{"compound": "WFe4Al5", "space_group": "P4/mmm, tetragonal", "method": "r²SCAN", "optical absorption per unit volume of a small spherical particle in water between 400 and 700 nm [μm²/μm³]": 14, "optical absorption per unit volume of a small spherical particle in water between 700 and 1350 nm [μm²/μm³]": 4.5}
{"compound": "Pt3Cu3Al2", "space_group": "Pmmm, orthorhombic", "method": "r²SCAN", "DOS at EF with SOC [per eV per atom]": 0.22, "binding energy per atom relative to free atoms (SOC included) [eV/atom]": 4.89}
{"compound": "C7H8ClNO6", "space_group": "P-1, triclinic", "method": "r2SCAN+rVV10", "K0 [GPa]": 17}
{"compound": "Cr2Co3Ni3", "space_group": "Pmmm, orthorhombic", "method": "r²SCAN", "shortest Co–Co bond length [Å]": 2.49, "shortest Co–Ni distance [Å]": 2.49, "shortest Cr–Ni distance [Å]": 2.49}
{"compound": "Zr3Al2O", "space_group": "P4132, cubic", "method": "r2SCAN+rVV10", "volume per atom [Å³/atom]": 17}
{"compound": "Re2OsC", "space_group": "P63/mmc, hexagonal", "method": "GGA-PBEsol", "total magnetic moment per atom [μB per atom]": 0.0}
{"compound": "CaTiS3", "space_group": "Pnma, orthorhombic", "method": "r2SCAN + spin-orbit coupling", "remark": "The undoped crystal's own electrons and holes change the coefficient by 10 μV/K or more up to 10¹⁸ per cm³ at 600 K and up to 10¹⁹ at 900 K, and the second set's often at heavier doping and lower temperature too. Those values, of which some even have their sign reversed, hang on the gap, and on giving electrons and holes the same relaxation time. r2SCAN usually makes a gap too narrow. HSE06 gives these bands a gap of 1.00 eV", "relaxation-time-normalized electrical conductivity of the undoped crystal at 300 K [×10¹⁸ per Ω m s]": 8.7e-05, "relaxation-time-normalized electrical conductivity of the undoped crystal at 600 K [×10¹⁸ per Ω m s]": 0.046, "relaxation-time-normalized electrical conductivity of the undoped crystal at 900 K [×10¹⁸ per Ω m s]": 0.48}
{"compound": "Y3FeC4", "space_group": "Immm, orthorhombic", "method": "r²SCAN", "resistivity–mean free path product along the worst axis [×10⁻¹⁶ Ω m²]": 59.0}
{"compound": "Cd3O2Cl2", "space_group": "P21/c, monoclinic", "method": "r²SCAN", "shear elastic modulus [GPa]": 22.6, "E-modulus [GPa]": 61.5, "Poisson ratio": 0.36, "density [g/cm^3]": 5.64, "K [GPa]": 74.3, "universal elastic anisotropy index": 0.25}
{"compound": "Nb3ICl7", "space_group": "P3m1, trigonal", "method": "r2SCAN+rVV10", "Vzz(Nb) [×10²¹ V/m²]": 3.32, "EFG asymmetry parameter η at the Nb site": 0.74, "magnitude of the Nb quadrupole coupling constant [MHz]": 25.7, "highest nuclear quadrupole resonance frequency of niobium [MHz]": 4.08, "Vzz(I) [×10²¹ V/m²]": 17.7, "EFG asymmetry parameter η at the I site": 0.00}
{"compound": "LiTiSi2O6", "space_group": "C2/c", "method": "r²SCAN", "shear elastic modulus [GPa]": 62, "E-modulus [GPa]": 159}
{"compound": "wolframite-type MnMoO4", "space_group": "P2/c", "method": "r2SCAN+rVV10", "heat of formation [eV/atom]": -2.2, "observed": "MnMoO4 (C2/m): formation enthalpy = -284.8 kcal/mol (298 K, solution calorimetry)"}
{"compound": "Hf2TiGeC4", "space_group": "P3m1, trigonal", "method": "AM05", "remark": "doubtful: it includes the strain energy of another functional's geometry", "heat of formation [eV/atom]": 0.0}
{"compound": "RuPtCuAl", "space_group": "F-43m, cubic", "method": "r²SCAN", "remark": "doubtful", "volume per atom [Å³/atom]": 14}
{"compound": "Ca3(PO4)2", "space_group": "P-1, triclinic", "method": "DD-r2SCANH", "calculated bandgap [eV]": 9.2}
{"compound": "ThBi", "space_group": "P63/mmc, hexagonal", "method": "optB86b-vdW", "isotropic shear modulus μ (Hill approximation) [GPa]": 25.32, "Young's modulus (Voigt–Reuss–Hill average) [GPa]": 67.76, "relative energy E_rel vs. the CsCl-type polymorph [meV/atom]": 81.50, "isotropic Poisson ratio (VRH)": 0.338, "longitudinal sound velocity vl (polycrystalline) [km/s]": 3.121, "transverse wave speed cT in a polycrystalline solid [km/s]": 1.545}
{"compound": "Ba3Pa2As2O5", "space_group": "I4/mmm, tetragonal", "method": "r²SCAN", "energy above hull (E_hull) [meV/atom]": 42, "cohesive energy per atom [eV/atom]": 6.09, "density [g/cm^3]": 6.72, "formation enthalpy with spin-orbit coupling [eV/atom]": -2.871}
{"compound": "In3PAsSb", "space_group": "Cm, monoclinic", "method": "SevenNet-0 (machine-learned potential)", "volume per atom [Å³/atom]": 31}
{"compound": "PbFCl-type BiOBr", "method": "TASK", "conduction-band effective mass [m_e]": 0.38}
{"compound": "Cu2SiSe3", "space_group": "Cm", "system": "Cm order", "method": "GGA-PBEsol", "average DOS within approximately ±0.4 eV of the Fermi level [states/eV per atom]": 0.295, "E − E(Cc ordering) [meV/atom]": 89.29}
{"compound": "CuSeO3", "space_group": "P21/c, monoclinic", "method": "r²SCAN", "B/G": 1.75, "longitudinal wave velocity [km/s]": 4.16, "shear-wave speed cs [km/s]": 2.37, "Debye velocity [km/s]": 2.64, "ΘD [K]": 329, "κph,min [W/m-K]": 0.87}
{"compound": "FrNpSe2", "space_group": "P63/mmc, hexagonal", "method": "r2SCAN+rVV10", "calculated bandgap [eV]": 0.8}
{"compound": "Rb4VF6", "space_group": "R-3c, rhombohedral", "method": "r2SCAN+U shifted to the HSE06 gap", "static refractive index n(0)": 1.47, "electronic contribution to the dielectric constant": 2.17, "RI at 589 nm": 1.48, "birefringence in the long-wavelength limit": 0.007, "Δn(589 nm)": 0.009, "Abbe number (νd)": 70}
{"compound": "PbHgSe2", "space_group": "Amm2, orthorhombic", "method": "vdW-DF3-opt2", "average DOS within approximately ±0.2 eV of the Fermi level [states/eV per atom]": 0.382, "Fermi-surface average of vF [10⁵ m/s]": 3.838}
{"compound": "Ca2SiO4(010) (Pnma) grown on ZnO(11-20) (P63mc), fit 2", "method": "r2SCAN+rVV10", "work of separation [J/m^2]": 1.28, "shortest nearest-neighbour distance across the interface [Å]": 1.86, "interfacial dipole [eV]": -0.916}
{"compound": "Cu2HgSiSe4", "space_group": "Pmn21", "system": "Hg on Cu's site, in the growth that favours it most", "method": "r2SCAN with HSE06 band edges", "remark": "further charges may be stable", "formation energy with the Fermi level at midgap [eV]": 0.39}
{"compound": "amorphous HfO2", "system": "interstitial Ru, mean over sites", "method": "r²SCAN", "remark": "the same calculation in HSE06 failed its lab check; a learned potential made the glass", "E(4+/3+) - E_VBM [eV]": 0.74, "E(3+/2+) - E_VBM [eV]": 1.39, "E(2+/+) - E_VBM [eV]": 2.39, "E(+/0) - E_VBM [eV]": 2.63, "E(2+/0) - E_VBM [eV]": 2.51}
{"compound": "SrLa2InN", "space_group": "P4/mmm", "system": "neutral Sr vacancy, 30-atom cell", "method": "GGA-PBEsol", "average DOS within approximately ±0.4 eV of the Fermi level [states/eV per atom]": 0.673}
{"compound": "Ca2RuPtSn4", "space_group": "Amm2", "method": "r²SCAN", "mean imaginary dielectric constant ε₂ due to interband transitions at wavelengths of 800 to 2500 nm": 27}
{"compound": "MgLa2HfO6", "space_group": "R3", "system": "on the lattice of MgY2HfO6", "method": "DD-r2SCANH", "optical absorption threshold at 10 per micron [eV]": 7.481, "power reflection coefficient at 589 nm [%]": 11.62, "RI at 589 nm": 2.034, "extinction coefficient κ (λ = 589 nm)": 0.000, "RI at 193 nm": 2.429, "extinction coefficient κ (λ = 193 nm)": 0.000}
{"compound": "Ta2Ni", "space_group": "Fmmm, orthorhombic", "method": "r²SCAN", "avg. Bader vol. (Ta) [Å3]": 16.1, "avg. Bader vol. (Ni) [Å3]": 14.1}
{"compound": "cubic spinel CuRh2O4", "method": "r2SCAN+U", "volume per atom [Å³/atom]": 11, "observed": "CuRh2O4 (I41/amd): volume = 10.76 Å³/atom (295 K, diffraction)"}